Simulation summary

[linear response in r²SCAN] Sc6Al2C (Fm-3m): electron-phonon coupling λ = 0.33
[linear response in r²SCAN] rock-salt zirconium mononitride (Fm-3m, no. 225): electron-phonon coupling λ = 0.84; vs experiment: electron–phonon coupling constant 0.6266 (by McMillan's formula)